With r²SCAN, we obtain for LaPd2Si2 [I4/mmm] a convex hull distance ΔE_hull of 0.0 meV per atom, a cohesive energy per atom of 5.25 eV/atom, an electronic density of states at the Fermi level N(EF) of 0.46 per eV per atom, a bare Sommerfeld coefficient of 5.40 mJ/(mol K²) and a density of 7.41 g cm⁻³. In experiments on it, the Sommerfeld coefficient is 6 mJ/(mol K²) (at a low temperature, from the heat capacity). With r²SCAN, we obtain for SrZn3Ga [I4mm] a convex hull distance ΔE_hull of 22 meV per atom, a cohesive energy per atom of 2.14 eV/atom, an electronic density of states at the Fermi level N(EF) of 0.42 per eV per atom, a bare Sommerfeld coefficient of 4.95 mJ/(mol K²) and a density of 5.85 g cm⁻³. With r²SCAN, we obtain for Ta3Nb4Mn [P4/mmm] a convex hull distance ΔE_hull of 69 meV per atom, a cohesive energy per atom of 6.57 eV/atom, an electronic density of states at the Fermi level N(EF) of 1.17 per eV per atom, a bare Sommerfeld coefficient of 22.16 mJ/(mol K²), a density of 11.54 g cm⁻³ and a SOC-corrected formation energy of 0.031 eV/atom. With r²SCAN, we obtain for ScFe6Sn6 [P6/mmm] a convex hull distance ΔE_hull of 51 meV per atom, a cohesive energy per atom of 4.03 eV/atom, an electronic density of states at the Fermi level N(EF) of 0.45 per eV per atom, a bare Sommerfeld coefficient of 13.7 mJ/(mol K²), a density of 8.16 g cm⁻³ and a SOC-corrected formation energy of -0.057 eV/atom. Calculations on Ru2ZnSi2 [P4/mbm] with r²SCAN yield a convex hull distance ΔE_hull of 109 meV per atom, a cohesive energy per atom of 5.11 eV/atom, an electronic density of states at the Fermi level N(EF) of 0.36 per eV per atom, a bare Sommerfeld coefficient of 4.25 mJ/(mol K²) and a density of 7.94 g cm⁻³. With r²SCAN, we obtain for Ba2Pd6AgSb [C2/m] a convex hull distance ΔE_hull of 72 meV per atom, a cohesive energy per atom of 3.93 eV/atom, an electronic density of states at the Fermi level N(EF) of 0.36 per eV per atom, a bare Sommerfeld coefficient of 8.4 mJ/(mol K²), a density of 8.14 g cm⁻³ and a SOC-corrected formation energy of -0.512 eV/atom. Calculations on BaMg3In2 [C2/m] with r²SCAN yield a convex hull distance ΔE_hull of 16 meV per atom, a cohesive energy per atom of 2.33 eV/atom, an electronic density of states at the Fermi level N(EF) of 0.48 per eV per atom, a bare Sommerfeld coefficient of 6.84 mJ/(mol K²) and a density of 4.18 g cm⁻³. With r²SCAN, we obtain for CaLa2Cu6 [P6/mmm] a convex hull distance ΔE_hull of 19 meV per atom, a cohesive energy per atom of 3.85 eV/atom, an electronic density of states at the Fermi level N(EF) of 0.60 per eV per atom, a bare Sommerfeld coefficient of 12.60 mJ/(mol K²) and a density of 6.36 g cm⁻³.